* Rb2KAs [#194], Va_{As}^×, 32-site supercell, all Δμ = 0 relative to the elemental phases: DFT-HSE06 (remark: doubtful: it includes the strain energy of another functional's geometry) formation energy E_f 2.60 eV
* La6GaAl2 [#71]: DFT-r2SCAN R at λ = 450 nm 60 %, R at λ = 550 nm 63 %, R at λ = 633 nm 62 %, R at λ = 650 nm 62 %
* PtSe2 [#166]: rVV10 N(E) within ~0.2 eV of E_F 0.173 states/eV per atom
* C5H4N2O7U [#14]: r2SCAN+rVV10 enthalpy of formation -1.14 eV/atom
* YAuP2 [#119]: DFT-r2SCAN enthalpy of formation -0.83 eV/atom
* BaCu4P10 [#160]: DFT-r2SCAN mean atomic volume 19.1 A^3/atom
* Cd3SeS2 [#43], Se_{Cd}, 16b site (0.01, 0.08, 0.5): DD-RSH-CAM trap level E_t − E_v (+/2+) 0.64 eV, trap depth E_c − E_t (+/2+) 1.78 eV, trap level E_t − E_v (0/+) 0.92 eV, trap depth E_c − E_t (0/+) 1.51 eV, trap level E_t − E_v (−/0) 2.22 eV, trap depth E_c − E_t (−/0) 0.21 eV
* Ag2InO4 [#88]: SG4 mean atomic volume 11.9 A^3/atom
* La2CuScTe5 [Cmc21], (010) surface, ending in Te over ScTe, from the bulk band edges: DFT-HSE06 E_vac − E_CBM 4.31 eV
* B2 NiAl: DFT-PBEsol elastic stiffness coefficient c44 128.6 GPa, Poisson's ratio (Voigt–Reuss–Hill average) 0.302, polycrystalline longitudinal sound velocity 6.790 km s⁻¹, polycrystalline transverse sound velocity 3.619 km s⁻¹, elastic Debye temperature θ_D 529.9 K [expt.: C44 = 116.8 GPa (single crystal), Poisson's ratio = 0.318 (ultrasonic pulse-echo)]
* Pd13S3 [Fd-3m]: DFT-r2SCAN mean atomic volume 14.8 A^3/atom
* LaYRhAl4Si2 [#38]: DFT-r2SCAN enthalpy of formation -0.52 eV/atom
* BiNiO3 [P-1]: Boltzmann equation in r2SCAN+U (remark: without scattering by spins) ratio of the largest to the smallest principal lattice thermal conductivity at 300 K in r2SCAN with a Hubbard U correction 1.47, smallest principal value of the r2SCAN+U lattice thermal conductivity tensor at 300 K 2.62 W m-1 K-1, orientation-averaged phonon thermal conductivity at T = 300 K from r²SCAN+U Boltzmann transport calculations 3.18 W m-1 K-1
* CrRe2O2F7 [#15]: r2SCAN+U calculated density 6.31 g/cm^3, energy relative to competing phases 69 meV per atom
* CoCrF5 [Immm], (010) surface, ending in F over CoCrF3, from the bulk band edges: r2SCAN+U E_vac − E_CBM 3.80 eV
* KUF6 [R-3]: PBEsol+SOC largest local spin magnetic moment μ_spin 0.840 Bohr magnetons, max. abs. orbital moment on a single atom 0.967 Bohr magnetons
* NiSc2B4O10 [P21/c]: r2SCAN+U stiffness coefficient c46 -6.2 GPa
* a-SiBaON (35.7 at.% Si, 2.7 at.% Ba, 37 at.% O and 24.7 at.% N): r2SCAN+rVV10 (remark: a learned potential made the glass) minimum thermal conductivity κ_min at 300 K from the Cahill model 1.2 W m-1 K-1, high-T Cahill-Watson-Pohl minimum thermal conductivity 1.5 W m-1 K-1, longitudinal acoustic (LA) sound velocity v_LA 6.97 km s⁻¹, transverse sound velocity v_t 4.02 km s⁻¹
* ordered In0.25Ga0.5Al0.25As [#25], Si_{Ga} (site 1 of 2), substituted fraction x = 1/8: DFT-HSE06 calculated width of the largest electronic gap close to E_F 1.062 eV, calculated E_LUMO − E_HOMO 0.000 eV
* SrNiP [P-6m2], on the lattice of SrPtP: DFT-PBEsol min. optical phonon freq. at Γ (imag. as negative) 112.1 cm-1
* Ti4VCo3 [#47]: DFT-r2SCAN stiffness coefficient c44 73.6 GPa, stiffness coefficient c55 77.7 GPa, stiffness coefficient c66 80.5 GPa
* a-SrTiO (atomic ratio Sr:Ti:O = 20:20:60), Al_{Ti}, mean of the individual site values: DFT-HSE06 (remark: this method failed its lab check; a learned potential made the glass) trap level E_t − E_v (−/0) 1.07 eV, trap depth E_c − E_t (−/0) 3.73 eV
* Mg3Si2O5(OH)4 [P31m]: r2SCAN+rVV10 mean atomic volume 9.8 A^3/atom [expt.: volume = 9.95 Å³/atom (293 K, diffraction)]
* Mg4ZrAg5 [P4/mmm]: DFT-r2SCAN bulk modulus B 77 GPa
* Y3Pd8Au [#160]: DFT-r2SCAN average interband ε₂ between 800 and 2500 nm 43
* Ag2ZnS2 [#14]: PET-OMAD-S (machine-learned potential) (remark: without LO-TO splitting) top zone-centre optical mode 398 cm-1
* Nb3GaC2 [#194]: AM05 calculated band-gap energy 0.00 eV
* Y6Sb3TeSe2 [#12]: r2SCAN+rVV10 occupation n_4d per Y atom 2.1, mean energy of the filled yttrium 4d states measured from the Fermi level -3.44 eV, occupation n_5s per Sb atom 1.5, mean energy of the filled antimony 5s states measured from the Fermi level -9.98 eV, occupation n_5p per Sb atom 3.9, mean energy of the filled antimony 5p states measured from the Fermi level -3.03 eV
* C20H15BrO3S [#4]: DFT-HSE06 calculated E_g (direct) 3.85 eV, bandgap calculated with spin–orbit coupling (SOC) 3.85 eV
* VCr5Ga2 [#115]: DFT-r2SCAN cohesive energy of the solid 3.42 eV/atom, calculated density 7.74 g/cm^3
* CaNi3ZnAl [#10]: DFT-PBEsol N(E) within ~0.2 eV of E_F 0.564 states/eV per atom
* BaSeO4 [#88], temp. 300 K: DFT-r2SCAN constant-volume volumetric heat capacity ρc_v 1.98 MJ/(m³ K)